Calculated properties

r²SCAN+rVV10 run on Tl3Mn2PaSe6 (C2/m) finished: electron mass (at 7° from the normal to the ab plane) = 4.7 m_e, electron mass (along b) = 13 m_e, electron mass (at 7° from a) = 15 m_e
r²SCAN run on Ta4W3Mo (Pmmm, No. 47) finished: resistivity times mean free path along worst axis = 8.84 ×10⁻¹⁶ Ω m²
phonons alone in r²SCAN, at 300 K run on ScTiN2 (R-3m, No. 166), spin-orbit: if heavy finished: phonon-limited resistivity at 300 K = 15.26 μΩ cm, mean free path of electrons at 300 K in r2SCAN, with any correction for spin-orbit coupling = 6.8 nm
r²SCAN+rVV10 run on Sc4As3Te (Cmmm) finished: bulk modulus = 88 GPa
r²SCAN run on SrAs (P-62m), (11-20) surface finished: surface energy = 0.69 J/m2
HSE06 run on Te2O3F2 (P-1), interstitial H finished: transition level above valence band (+1/-1) = 3.67 eV, transition level below conduction band (+1/-1) = 0.98 eV
r²SCAN's bands fitted to HSE06's (with spin-orbit coupling) run on kesterite Cu2ZnGeS4 (I-4) finished: band gap of the bands used, in HSE06 with spin-orbit coupling = 1.91 eV
HSE06 run on GaN (P4/nmm, No. 129) finished: calculated band gap = 2.08 eV [observed: GaN (hexagonal, P63mc): band gap 3.5 eV (0 K)]
RPBE run on tetragonal AgInS2 finished: volume = 26.4 Å³/atom [observed: volume 24.16 Å³/atom (diffraction)]
r²SCAN+rVV10 with HSE06 band edges run on trigonal Pd3P2S8(0001)/rhombohedral Bi2Se3(0001) heterointerface finished: valence offset (film less substrate) = -1.26 eV
HSE06 + SOC run on NbIrS4 (Pmn21), holes finished: Seebeck coefficient at 300 K (doping 1e+18 per cm³) = 621 μV/K, Seebeck coefficient at 300 K (doping 1e+19 per cm³) = 422 μV/K, Seebeck coefficient at 300 K (doping 1e+20 per cm³) = 224 μV/K, Seebeck coefficient at 300 K (doping 1e+21 per cm³) = 38 μV/K
r²SCAN run on Y2C (P63/mmc, No. 194) finished: mean Bader basin volume (Y) = 23.6 Å³, mean Bader basin volume (C) = 21.2 Å³
r²SCAN run on InNb3(PO4)6 (R3, No. 146) finished: shear modulus = 39.4 GPa, Young's modulus = 96.4 GPa, Poisson ratio = 0.22, density = 3.28 g/cm³, hydrostatic bulk modulus = 56.4 GPa, universal anisotropy index = 1.2
r²SCAN run on alumotantite (AlTaO4), (110)-oriented surface, terminated by O over Al finished: filled surface states above valence top = 0.11 eV, tensile surface stress averaged over directions = -1.4 N/m
HSE06+BSE run on CaIrO3-type MgSiO3, under uniaxial strain of -1.2% in the [100] direction finished: binding energy of the lowest direct exciton = 0.511 eV, energy of the lowest bright exciton = 6.700 eV, refractive index at 589 nm with excitons = 1.806 [observed: unstrained MgSiO3 (clinoenstatite): refractive index 1.66 (at 589 nm, single value)]
r²SCAN run on Mg5Au2Sn2 (Cmce, No. 64) finished: interband ε2 (3 eV) = 6.7, interband ε2 (5 eV) = 2.7
r²SCAN with HSE06 band edges run on Y3ScO6 (Cmc21, No. 36), Cl-for-O substitution (ClO), 8b (0.16 0.01 0.27), allowed μi giving the lowest defect E_form (remark: further charges may be stable) finished: formation energy with Fermi level at valence band top (charge +1) = -2.54 eV, formation energy with Fermi level at valence band top (charge 0) = 2.08 eV
r²SCAN run on LaRhPdP2 (P4/nmm, No. 129) finished: field gradient Vzz (La) = -1.21 ×10²¹ V/m², field gradient's asymmetry (La) = 0.00, quadrupole coupling size (La) = 6.02 MHz, highest NQR line (La) = 1.29 MHz, field gradient Vzz (Rh) = -4.60 ×10²¹ V/m², field gradient's asymmetry (Rh) = 0.00
r²SCAN run on K2NaGaO3 (Cmme, No. 67) finished: hole mass (along a) = 4.1 m_e, hole mass (along c) = 4.9 m_e, hole mass (along b) = 5.4 m_e
r²SCAN+rVV10 run on CrTeBr (P3m1, No. 156) finished: elastic constant (C11) = 82.8 GPa, elastic constant (C12) = 20.6 GPa, elastic constant (C13) = 10.2 GPa, elastic constant (C33) = 27.0 GPa, elastic constant (C44) = 7.0 GPa, elastic constant (C14) = -3.1 GPa
r²SCAN run on Hf5C4O (Immm, No. 71) finished: density = 12.83 g/cm³, mean distance to the nearest neighbour = 2.258 Å, lattice constant a = 3.279 Å, lattice constant b = 4.596 Å, lattice constant c = 16.43 Å, mean distance from the O site to its 6 nearest neighbours = 2.377 Å
r²SCAN run on Ca4Zn4S5Se3 (P3m1, No. 156) finished: density = 3.260 g/cm³, mean distance to the nearest neighbour = 2.496 Å, lattice constant a = 4.135 Å, lattice constant c = 28.17 Å, mean distance from the Ca site to its 4 nearest neighbours = 2.708 Å
PET-OMAD-S (machine-learned potential) run on YPt2Zn (I4/mmm, No. 139) (remark: without LO-TO splitting) finished: highest zone-center phonon = 215 cm-1
r²SCAN+rVV10 run on Ca4P2Te (I-42d, No. 122), (110)-oriented surface, terminated by a half layer of Ca over P, Ca, Te, Ca, P, 2 Ca and P finished: empty surface states below conduction bottom = 0.40 eV, tensile surface stress averaged over directions = 0.4 N/m